DFT results

Ti6In2CO (Fm-3m, no. 225); r2SCAN; wavelength (dip in reflectance): 700 nm; reflectance (dip in reflectance): 46 %
CsClO3 (R3m), electrons; HSE06 + spin-orbit coupling; Seebeck coefficient at 600 K (doping 1e+18 per cm³): -692 μV/K; Seebeck coefficient at 600 K (doping 1e+19 per cm³): -494 μV/K; Seebeck coefficient at 600 K (doping 1e+20 per cm³): -300 μV/K; Seebeck coefficient at 600 K (doping 1e+21 per cm³): -132 μV/K
SrPd4In6 (P-6m2, no. 187); r2SCAN; electrons per atom (filled shells, Pd 4d): 9.4; band centre from the Fermi level (filled shells, Pd 4d): -3.15 eV; electrons per atom (filled shells, In 5s): 1.1; band centre from the Fermi level (filled shells, In 5s): -5.58 eV; electrons per atom (filled shells, In 5p): 2.1; band centre from the Fermi level (filled shells, In 5p): -3.20 eV
RaAgAmSe3 (Cmcm, no. 63); r²SCAN+rVV10; resistivity times mean free path along worst axis: 162 ×10⁻¹⁶ Ω m²; spin polarisation of current: 100 %
SrF2 (P-62m, no. 189); r²SCAN shifted to the HSE06 gap; refractive index at long wavelengths: 1.51; electronic permittivity: 2.27; refractive index at 589 nm: 1.51; birefringence at long wavelengths: 0.008; birefringence at 589 nm: 0.009; Abbe number: 110 [expt.: SrF2 (Fm-3m): refractive index = 1.4209 (at 3800 nm), electronic permittivity = 2.07 (on a single crystal)]
MgCd4S5 (R3m), interstitial S; r²SCAN+rVV10 with HSE06 band edges; transition level above valence band (+1/0): 0.24 eV; transition level below conduction band (+1/0): 2.15 eV
HfSiC2 (P3m1, no. 156), neutral Hf vacancy (V_{Hf}) (site 2 of 4), 48-atom supercell, elemental reference states; PBEsol (remark: doubtful: the cell isn't fully relaxed); formation energy: 8.33 eV
ZnInGaO4 (R3m, no. 160); r²SCAN shifted to the HSE06 gap; onset of direct absorption at 1 per μm: 3.08 eV; computed onset above band gap: 0.07 eV; onset of direct absorption at 10 per μm: 4.67 eV; direct absorption at 589 nm: 0.00 per μm; efficiency of an ideal solar cell 0.5 μm thick by direct absorption: 3.4 %
Al5O3N3 (Pmm2, no. 25), temp. 600 K; r2SCAN; lattice thermal conductivity within one 100 nm grain (a): 38 W/(m K); lattice thermal conductivity within one 100 nm grain (b): 9.3 W/(m K); lattice thermal conductivity within one 100 nm grain (c): 16 W/(m K)
Li4ZnH6 (Cc, no. 9); r²SCAN shifted to the HSE06 gap; onset of direct absorption at 1 per μm: 5.52 eV; computed onset above band gap: 0.34 eV; onset of direct absorption at 10 per μm: 5.70 eV; direct absorption at 589 nm: 0.00 per μm; efficiency of an ideal solar cell 0.5 μm thick by direct absorption: 0.0 %
a-Al0.5Y0.28Sc0.13La0.09O1.5; r²SCAN+rVV10 (remark: a learned potential made the glass; this method failed its lab check; its conductivities tend to be low); Allen-Feldman thermal conductivity (100 K): 0.450 W/(m K); Allen-Feldman thermal conductivity (150 K): 0.653 W/(m K); Allen-Feldman thermal conductivity (200 K): 0.800 W/(m K); Allen-Feldman thermal conductivity (250 K): 0.904 W/(m K); Allen-Feldman thermal conductivity (400 K): 1.07 W/(m K); Allen-Feldman thermal conductivity (500 K): 1.13 W/(m K)
Sn3SSe2Te3 (P3m1, no. 156); HSEsol+SOC; computed band gap: 0.00 eV
ordered Ta0.5Nb0.5Ni3 (Cmmm, no. 65); BEEF-vdW; volume: 12.5 Å³ per atom
Ni2RuRh5 (I4/mmm, no. 139); r2SCAN; plasma frequency: 6.91 eV; rms Fermi velocity: 5.26 ×10⁵ m/s; resistivity times mean free path: 5.76 ×10⁻¹⁶ Ω m²; lowest plasma frequency: 6.88 eV; highest plasma frequency: 6.93 eV; resistivity times mean free path along best axis: 5.70 ×10⁻¹⁶ Ω m²
Li3TaSe4 (P-43m, no. 215); HSE06; volume: 31.1 Å³ per atom
YAg6In6 (Immm, no. 71); r2SCAN; permittivity at 633 nm (ε1): -12; permittivity at 633 nm (ε2): 29